| formula | symmetry | system | functional | remark | result | lab value |
|---|---|---|---|---|---|---|
| trigonal ordered Sc4.5Al1.5N | P-3m1 | at 8 GPa | revTPSS | doubtful: the average over energy may be far from the value at the Fermi level itself, and can even change the other way | average DOS within approximately ±0.4 eV of the Fermi level 0.728 states/eV per atom | - |
| triclinic CeHfV2O6 | P1 | - | r2SCAN+U | - | Vzz at the Hf nucleus 18.4 ×10²¹ V/m²; ηQ(Hf) 0.21; magnitude of the Hf quadrupole coupling constant 1499 MHz; highest NQR transition frequency for Hf 320 MHz | - |
| tetragonal Ba2NiAsN | P4/mmm | - | DFT (r2SCAN) | - | interband imaginary permittivity ε″ at 3 eV 7.0; interband imaginary permittivity ε″ at 5 eV 5.4 | - |
| tetragonal SrCu2SiS4 | I-42m | - | DFT (r2SCAN) | - | me* (∥ ab) 0.48 m_e; electron effective mass me* along the c direction 0.49 m_e | - |
| ZrTi2Zn | P4/mmm | - | DFT (r2SCAN) | - | magnitude of the Ti quadrupole coupling constant 3.15 MHz; highest NQR transition frequency for Ti 0.651 MHz; Vzz at the Zn nucleus 0.77 ×10²¹ V/m²; ηQ(Zn) 0.00; magnitude of the Zn quadrupole coupling constant 2.28 MHz; highest NQR transition frequency for Zn 0.684 MHz | - |
| tetragonal LiNiIrF6 | P42nm | - | r2SCAN+U | - | conduction-band effective mass 13.00 m_e | - |
| monoclinic Pb3CdSeTe3 | Cm | - | TASK | - | calculated minimum vertical band gap 1.731 eV | - |
| CoSe | - | nanosheet | HSEsol | - | calculated band gap 0.00 eV | - |
| Li3Ni2TiO6 | C2/m | - | r2SCAN+U | - | formation energy from the elements -2.10 eV/atom | - |
| tetragonal YCoSiN | P4/nmm | - | DFT (r2SCAN) | - | modulus of rigidity 84.8 GPa; Young's modulus E 219 GPa; Poisson's ratio 0.29; mass density 5.85 g cm⁻³; bulk modulus B 170 GPa; universal elastic anisotropy index 0.19 | - |
| Sc2Rh3Au3 | Pmmm | (001) surface | DFT (r2SCAN) | - | surface energy σ 1.69 J m-2 | - |
| wurtz-stannite Cu2ZnSiS4 | - | +1.5% biaxial strain in the (001) plane, other dimensions held | DFT (PBEsol) | doubtful | ε∞ (isotropic average) 7.686; static refractive index n(0) averaged over directions 2.772 | - |
| cubic RhSbF6 | Fm-3m | - | DFT (r2SCAN) | - | conduction-band effective mass 0.73 m_e | - |
| tetragonal ZrNbAl | P4/nmm | - | DFT (r2SCAN) | - | reflectivity R(λ = 589 nm) 48.56 %; n(589 nm) 2.945; k (589 nm) 2.709; n(193 nm) 1.509; k (193 nm) 1.892 | - |
| tetragonal ScHfNb | P4/nmm | - | DFT (r2SCAN) | - | μ0M 0.037 T; spin polarization at EF 8 % | - |
| rhombohedral Lu6RuO12 | R-3 | at 300 K | DFT (r2SCAN) | - | median heat-carrier MFP 41 nm; median group speed of heat-conducting phonon modes 2.6 km/s; median τ of heat-carrying phonons 12 ps | - |
| Ag3TaSSe3 | R3m | -0.75% biaxial strain in the (0001) plane | DFT (r2SCAN) | - | E(ε) − E(0) 0.284 meV per atom; half-trace of the in-plane stress tensor (compression negative) -0.206 GPa | - |
| triclinic GeAt4O12 | P-1 | O vacancy (V_O), site 2i at 0.16 0.24 0.88, in equilibrium with the phases into which the crystal would decompose | r2SCAN with HSE06 band edges | further charges may be stable | formation energy (charge +2, Fermi level at VBM) -1.65 eV; formation energy (charge +1, Fermi level at VBM) -0.28 eV; formation energy (charge 0, Fermi level at VBM) 0.89 eV | - |
| SiO2 | Ibam | -1.2% uniaxial strain along [100] | Tersoff (force field) | - | mean atomic volume 14.3 Å³/atom | unstrained SiO2 (P3221): volume = 12.56 Å³/atom (diffraction) |
| Ca2SnSe4 | Pnma | - | r2SCAN+rVV10 shifted to the HSE06 gap | - | refractive index extrapolated to infinite wavelength 2.30; electronic part of the relative permittivity (εel) 5.29; n(589 nm) 2.46; birefringence Δn at long wavelengths 0.123; optical birefringence at 589 nm 0.164; threshold energy for direct absorption of 1 per micrometer 2.71 eV | - |
| Ge0.881Si0.119O2 | P42/mnm | random alloy | DFT (r2SCAN) | - | mean atomic volume 9.1 Å³/atom | - |
| rhombohedral Sn2Te3 | R-3m | nanosheet, 1 layer | MS1 | doubtful | WF 4.81 eV | - |
| rhombohedral Nb2Ru3Sn2 | R3m | - | MACE-MPA-0 (machine-learned potential) | - | B0 213 GPa | - |
| AlB2-type ThSi2 | - | - | OFR2 | - | mean atomic volume 20.1 Å³/atom | volume = 20.38 Å³/atom (diffraction) |
| rhombohedral Pr2Rh3Ge | R-3m | - | DFT (r2SCAN) | - | modulus of rigidity 42.8 GPa; Young's modulus E 116 GPa; Poisson's ratio 0.36; mass density 9.78 g cm⁻³; bulk modulus B 135 GPa; universal elastic anisotropy index 2.1 | - |
| triclinic HfZrO4(001) [baddeleyite (001)]/cubic BN(100) interface | - | - | r2SCAN+rVV10 | - | ideal work of separation 4.89 J m-2; closest atomic contact across the interface 1.49 angstrom; interface dipole -3.42 eV | - |
| orthorhombic As2O5 | - | N dopant on an O site (N_O), site 4a at 0.21 0.22 0.25 | r2SCAN with HSE06 band edges | - | zero-phonon energy for hole capture at a centre of charge -1 2.41 eV; Franck–Condon shift for hole capture at charge -1 1.06 eV; ⟨ħω⟩ (h⁺ capture, initial q = -1) 69 meV; lower limit on the Huang–Rhys factor for hole capture by a center of charge -1 15.3; classical barrier for nonradiative hole capture in charge state -1 0.43 eV; emission maximum assuming radiative hole capture by a center of charge -1 1.35 eV | - |
| monoclinic LuWN3 | P21/m | - | PET-OMAD-S (machine-learned potential) | - | lowest zone-centre optic mode frequency (negative when imaginary) 79.25 cm^-1 | - |
| hexagonal BaAg6Sn4 | P-6m2 | 119Sn Mössbauer spectroscopy | DFT (r2SCAN) | - | mean IS (vs. CaSnO3 or SnO2) 2.10 mm/s | - |
| triclinic ZnInBr3 | P1 | - | r2SCAN+rVV10 | - | formation energy from the elements -0.88 eV/atom | - |
| monoclinic Co2Ni | C2/m | - | hybrid DFT (HSE06) | - | calculated band gap 0.00 eV | - |
| CuTa2S6 | C2/m | - | r2SCAN+rVV10 | - | shortest Cu–S bond length 2.27 angstrom; shortest Ta–S bond length 2.48 angstrom | - |